Calculated properties

Crystal & Space group & Case & experimental value & Functional & Remark & Result \\
\hline
IrIn6 & P4/mmm & at 2 GPa & - & MACE-MPA-0 (machine-learned potential) & without LO-TO splitting & highest zone-center phonon 156 cm⁻¹ \\
Ag2Ca2Sc & P4/mbm & - & - & DFT-r2SCAN & - & elastic constant (C11) 69.8 GPa; elastic constant (C12) 31.4 GPa; elastic constant (C13) 38.6 GPa; elastic constant (C33) 54.4 GPa; elastic constant (C44) 26.6 GPa; elastic constant (C66) 19.4 GPa \\
GaN4PZn2 & I-4 & Zn_Ga, equilibrated with the crystal's decomposition phases & - & r2SCAN with HSE06 band edges & further charges may be stable & formation energy with Fermi level at valence band top (charge -1) 2.86 eV \\
BiBrCdS2 & C2/m & - & - & r2SCAN shifted to the HSE06 gap + SOC & - & refractive index at 589 nm (at 38° from c) 2.89; refractive index at 589 nm (at 39° from a) 3.27; refractive index at 589 nm (along b) 3.44 \\
Ca2Pt4ScSi3 & P-4m2 & - & - & DFT-r2SCAN & - & bulk modulus 126 GPa \\
AlCa2InO5 & Cmc21 & - & - & DFT-HSE06 & - & calculated least direct gap 4.79 eV; calculated band gap with spin-orbit coupling 4.68 eV \\
As2Eu4O & I4/mmm & (001) slab, terminated by Eu over As & - & r2SCAN+rVV10 & - & moment within spheres of topmost atoms (Eu) 6.75 μB \\
CaFeO14P4V & P1 & - & - & r2SCAN+U & - & other spins edge below the valence band top 1.59 eV; other spins edge above the conduction band bottom 1.95 eV \\
Y2Si2O7 & P21/m & -1% biaxial strain in the (001) plane & unstrained Y2Si2O7 (P21/m): volume 12.79 Å³/atom (diffraction) & PET-OMat-S+D3(BJ) (machine-learned potential) & - & volume 13 Å³ per atom \\
C11H7ClO3 & P-1 & - & - & r2SCAN+rVV10 & - & hole mass (at 9° from a) 5.7 m_e; hole mass (at 10° from the normal to the ac plane) 11 m_e; hole mass (at 4° from the normal to the ab plane) 36 m_e \\
Ag2SeTe3Y2 & Cm & - & - & r2SCAN + SOC & The undoped crystal's own electrons and holes change the coefficient by 10 μV/K or more up to 10¹⁸ per cm³ at 900 K, and the second set's often at heavier doping and lower temperature too. Those values hang on the gap, and on giving electrons and holes the same relaxation time. r2SCAN usually makes a gap too narrow. HSE06 gives these bands a gap of 1.23 eV & undoped Seebeck coefficient (best conducting, 600 K) -126 μV/K; undoped Seebeck coefficient (best conducting, 900 K) -140 μV/K; undoped Seebeck coefficient (second, 600 K) 164 μV/K; undoped Seebeck coefficient (second, 900 K) 111 μV/K; undoped Seebeck coefficient (third, 600 K) 625 μV/K; undoped Seebeck coefficient (third, 900 K) 430 μV/K \\
Cs2PbV2O7 & R-3m & - & - & DFT-r2SCAN & - & calculated least direct gap 3.53 eV; calculated band gap with spin-orbit coupling 3.39 eV \\
NaBa3Ru2O9 & P-3m1 & Ca substituting for Ba (site 1 of 2), 1 in 6 & - & DFT-PBEsol & - & density of states within about 0.4 eV of the Fermi level 0.620 states/eV per atom \\
ZrN & P63/mmc & - & ZrN (Fm-3m): shear modulus 160 GPa; ZrN (fcc, Fm-3m): Young's modulus 510 GPa & DFT-r2SCAN & - & shear modulus 159 GPa; Young's modulus 395 GPa \\
NiSi2 & Fm-3m & +1.5% biaxial strain in the (001) plane & - & SevenNet-l3i5 (machine-learned potential) & without LO-TO splitting & highest zone-center phonon 299 cm⁻¹ \\
GaSiTi & Cmcm & - & - & DFT-r2SCAN & - & bulk modulus 126 GPa \\
hexagonal close-packed Tb & - & - & volume 31.97 Å³/atom (diffraction) & BEEF-vdW & - & volume 32 Å³ per atom \\
ordered Pt3In0.75Al0.25 & P4/mmm & - & - & DFT-r2SCAN & - & states at the Fermi level per eV per atom of its element (Pt 5d) 0.86; states at the Fermi level per eV per atom of its element (In 5s) 0.16; states at the Fermi level per eV per atom of its element (In 5p) 0.10; states at the Fermi level per eV per atom of its element (Al 3p) 0.11 \\
CuGe2La & Cmcm & - & - & DFT-r2SCAN & - & shear modulus 46.9 GPa; Young's modulus 119 GPa; Poisson ratio 0.27; density 7.17 g/cm³; hydrostatic bulk modulus 86.9 GPa; universal anisotropy index 0.49 \\
ordered zinc-blende In0.5Ga0.5As & - & arsenic-vacancy-assisted migration of arsenic-site selenium, q=+2 & - & DFT-r2SCAN & The guest and the vacancy have formal charges of one sign, so they may repel, and be kept together only by the definition; this method missed its lab check & migration barrier (within the (0 0 1) plane) 2.46 eV \\
O7SbTa2 & R-3 & - & - & r2SCAN+rVV10 & - & density 7.63 g/cm³; energy above competing phases 313 meV/atom; cohesive energy 6.29 eV/atom; states at Fermi level 0.19 per eV per atom \\
AgAlBa2S4 & P21/c & - & - & r2SCAN+rVV10 & - & calculated least direct gap 2.40 eV \\
Ga5In & Cmmm & - & - & DFT-r2SCAN & - & interband ε2 (3 eV) 5.0; interband ε2 (5 eV) 1.0 \\
Ag2MgS4Sn & P-42m & (001) plane strained biaxially by -3%, remaining dimensions unchanged & - & DFT-r2SCAN & without LO-TO splitting & highest zone-center phonon 388 cm⁻¹ \\